The (121) facet of TbAl4 intermetallic [Imma] was studied in DFT-r2SCAN, where its work function equals 4.06 eV.

Fe2RhAu [C2/m] was studied in DFT-PBEsol, where its calculated band gap equals 0.00 eV.

Within DFT-r2SCAN, KNiAu3(CN)6 [P312] is found to have a gap slope with pressure of -342 meV/GPa, a calculated gap slope with log volume of 6.24 eV, a calculated least direct gap slope with log volume of 6.24 eV, a log moment slope with log volume of 0.03 and a hydrostatic bulk modulus of 18.2 GPa.

When MgS (Fm-3m) is measured, the bulk modulus is 78.9 GPa. Within vdW-DF2, rock-salt MgS is found to have a bulk modulus of 68 GPa.

the cubic ZrN(100)/pyrochlore Gd2Ti2O7(100) interface was studied in r2SCAN+rVV10 (remark: this method failed a lab check: work of separation), where its work of separation equals 1.43 J/m².

BaMgZn2Ge2 [P-3m1] was studied in DFT-r2SCAN, where its electrons per atom (filled shells, Ba 5p) equals 6.0, its band centre from the Fermi level (filled shells, Ba 5p) equals -13.89 eV, its electrons per atom (filled shells, Zn 3d) equals 10, its band centre from the Fermi level (filled shells, Zn 3d) equals -7.90 eV, its electrons per atom (filled shells, Ge 4s) equals 1.7 and its band centre from the Fermi level (filled shells, Ge 4s) equals -8.64 eV.

Within DFT-r2SCAN, the strontium calcium tungsten nitride SrCa2WN4 [Pmn21] (at 300 K) is found to have a lattice thermal conductivity (a) of 7.8 W/(m K), a lattice thermal conductivity (b) of 4.8 W/(m K) and a lattice thermal conductivity (c) of 7.9 W/(m K).

Within DFT-PBEsol, Ta5Mo [P-1] is found to have a density of states within about 0.4 eV of the Fermi level of 1.104 states/eV per atom.

Within DFT-r2SCAN, the lanthanum bismuth sulfide La3BiS6 [P21/m] is found to have a shear modulus of 33 GPa and a Young's modulus of 85 GPa.

the rhodium selenide Rh2Se3 [Pbcn] was studied in r2SCAN+rVV10, where its formation energy equals -0.52 eV per atom.

CB electrons in lanthanum phosphide LaP5 [P21/m] was studied in r2SCAN + spin-orbit coupling (remark: The undoped crystal's own electrons and holes change the coefficient by 10 μV/K or more up to 10¹⁸ per cm³ at 300 K, up to 10¹⁹ at 600 K and up to 10²⁰ at 900 K, and the second set's often at heavier doping and lower temperature too. Those values hang on the gap, and on giving electrons and holes the same relaxation time. r2SCAN usually makes a gap too narrow. HSE06 gives these bands a gap of 0.61 eV), where its highest power factor over relaxation time (300 K) equals 9.4 ×10¹⁰ W/(m K² s), its highest power factor over relaxation time (600 K) equals 22 ×10¹⁰ W/(m K² s) and its highest power factor over relaxation time (900 K) equals 32 ×10¹⁰ W/(m K² s).

Within DFT-r2SCAN, Zr2ZnGa [P4/mmm] is found to have a reflectance (450 nm) of 49 %, a reflectance (550 nm) of 48 %, a reflectance (633 nm) of 51 % and a reflectance (650 nm) of 52 %.

the sodium lead neptunium bromide NaPb2NpBr8 [P2/m] was studied in r2SCAN+U, where its site moments (Np) equals 3.78 μB.

In the lab, ZnSe (zincblende, F-43m) shows a highest zone-centre phonon of 207 cm⁻¹ (Raman scattering). wurtzite ZnSe [P63mc] was studied in DFT-PBEsol (remark: without LO-TO splitting), where its highest zone-center phonon equals 214 cm⁻¹.

Within DFT-HSE06, Si2Te3S [Cm] is found to have a calculated band gap of 1.38 eV.

In experiments on SrCrO3 (Pm-3m), the resistivity is 400 μΩ cm (cubic perovskite, 298 K, printed as conductivity). Within DFT-PBEsol, perovskite SrCrO3 is found to have a phonon-limited resistivity at 300 K of 32.0 μΩ cm.